{"formula": "CrCuTe4", "sg": "P2/m", "xc": "r²SCAN", "softest optical mode frequency at q = 0 (negative if unstable) [cm⁻¹]": 50.60}
{"formula": "Pu5Si3", "sg": "I4/mcm", "xc": "r²SCAN", "mean atomic volume [Å³/atom]": 23, "measured": "volume 22.16 Å³/atom (diffraction)"}
{"formula": "Tl5PS4Br2", "sg": "Amm2", "xc": "r2SCAN+rVV10", "hull distance [meV per atom]": 50, "cohesive energy of the solid [eV per atom]": 3.16, "calculated density [g cm⁻³]": 6.18, "ΔHf (incl. SOC) [eV per atom]": -0.546}
{"formula": "BaLaCoTaO6", "sg": "Cm", "xc": "HSE06", "calculated energy band gap [eV]": 4.0}
{"formula": "Sm2Mo2C3", "sg": "C2/m", "xc": "r²SCAN", "remark": "metallic, and in good metals electrons carry most of the heat", "Pugh's ratio B/G": 2.24, "compressional wave velocity [km/s]": 5.62, "transverse speed of sound [km/s]": 2.97, "average elastic wave velocity vm [km/s]": 3.32, "Debye temperature θD [K]": 396, "κ_min [W m-1 K-1]": 1.0}
{"formula": "Sc5CoGa4", "sg": "P4/mmm", "case": "-1% biaxial strain in the (001) plane", "xc": "PBEsol+DMFT", "max. long-lived d moment (PM state) [μ_B]": 0.478, "max. d-shell μ_inst [μ_B]": 1.495, "quasiparticle mass enhancement": 1.306}
{"formula": "VSbSe3", "sg": "Pnma", "xc": "r2SCAN+rVV10", "mean atomic volume [Å³/atom]": 24}
{"formula": "proustite (silver orthothioarsenite)", "case": "electrons", "xc": "r2SCAN + spin-orbit coupling", "largest ratio of power factor to scattering time at 300 K [×10¹⁰ W/(m K² s)]": 17, "largest ratio of power factor to scattering time at 600 K [×10¹⁰ W/(m K² s)]": 40, "largest ratio of power factor to scattering time at 900 K [×10¹⁰ W/(m K² s)]": 54}
{"formula": "TaNbNi", "sg": "Fddd", "xc": "r²SCAN", "(ρλ)_max (worst transport axis) [×10⁻¹⁶ Ω m²]": 17.6}
{"formula": "Sc3In2Te6", "sg": "C2/m", "case": "(001) facet", "xc": "r2SCAN+rVV10", "work function φ [eV]": 4.4}
{"formula": "lutetium scandium oxide (LuScO3)", "sg": "P6_3cm", "xc": "HSE06", "calculated energy band gap [eV]": 4.7}
{"formula": "BaAc2BeS5", "sg": "I4/mcm", "xc": "r²SCAN", "elastic stiffness C11 [GPa]": 107, "elastic stiffness C12 [GPa]": 41.2, "elastic stiffness C13 [GPa]": 41.3, "elastic stiffness C33 [GPa]": 111, "elastic stiffness C44 [GPa]": 42.1, "elastic stiffness C66 [GPa]": 42.6}
{"formula": "Cu2Al2SeS3", "sg": "C2", "xc": "r²SCAN", "effective electron mass at 7° to the ab-plane normal [m_e]": 0.26, "b-axis electron effective mass [m_e]": 0.28, "conduction-band effective mass at 7° from the a axis [m_e]": 0.30}
{"formula": "MgTi4Pt5", "sg": "P4/mmm", "xc": "r²SCAN", "principal component of the electric field gradient at the magnesium site [×10²¹ V/m²]": -0.08, "η of the EFG at Mg": 0.00, "magnitude of the Mg quadrupole coupling constant [MHz]": 0.392, "position of the highest-frequency peak in the magnesium NQR spectrum [MHz]": 0.117}
{"formula": "yttrium monoaluminate (YAlO3)", "sg": "Pbcm", "xc": "r2SCANh", "ΔEf [eV per atom]": -3.7, "measured": "YAlO3 (perovskite, Pnma): formation enthalpy -1813.4 kJ/mol, or -3.7589 eV/atom (298 K)"}
{"formula": "MgCoCu", "sg": "Imma", "xc": "r2SCAN + spin-orbit coupling", "orbital magnetic moment of cobalt with spins along the b axis [μ_B]": 0.079}
{"formula": "melt-quenched amorphous As16S26Se48Te10", "xc": "r2SCAN+rVV10", "remark": "a learned potential made the glass", "mass density (ρ) [g cm⁻³]": 3.96}
{"formula": "cubic ZrB12(110) on a pyrochlore La2Zr2O7(110) substrate", "xc": "r2SCAN+rVV10", "shortest distance across the interface [Å]": 1.37, "dipole-induced potential shift at the interface [eV]": 1.21}
{"formula": "alpha-titanium", "sg": "P6_3/mmc", "case": "-1% uniaxial strain along [11-20]", "xc": "PBEsol", "mean atomic volume [Å³/atom]": 17, "measured": "unstrained Ti (P63/mmc): volume 17.66 Å³/atom (diffraction)"}
{"formula": "Tl(0001) on CaSnO3(001)", "xc": "r2SCAN+rVV10", "remark": "this method failed a lab check: a work of adhesion's change between two substrates", "interfacial cleavage energy [J/m^2]": 0.800, "interfacial work of adhesion (bounded above by 2γ of the metal) [J/m^2]": 0.797, "contact angle θ [deg]": 45.6}
{"formula": "ZnAlF5·2H2O", "sg": "Imma", "xc": "r2SCAN shifted to the HSE06 gap", "real part of the refractive index for E ∥ a at 589 nm": 1.45, "refractive index along the b axis at 589 nm": 1.41, "refractive index n in the crystallographic c direction at λ = 589 nm": 1.43}
{"formula": "ZrSnS3", "sg": "Pnma", "case": "Sn antisite on the Zr site", "xc": "r2SCAN+rVV10 with HSE06 band edges", "no. of unpaired electrons for defect charge 0": 0.00, "no. of unpaired electrons for defect charge -1": 1, "no. of unpaired electrons for defect charge -2": 0.00}
{"formula": "cubic BaF2", "sg": "Fm-3m", "xc": "HSE06", "C33 [GPa]": 92.4, "C44 [GPa]": 25.3, "C66 [GPa]": 25.3, "measured": "C44 25 GPa"}
{"formula": "Mg3IrGa3", "sg": "C2/m", "xc": "r²SCAN", "mean atomic volume [Å³/atom]": 19}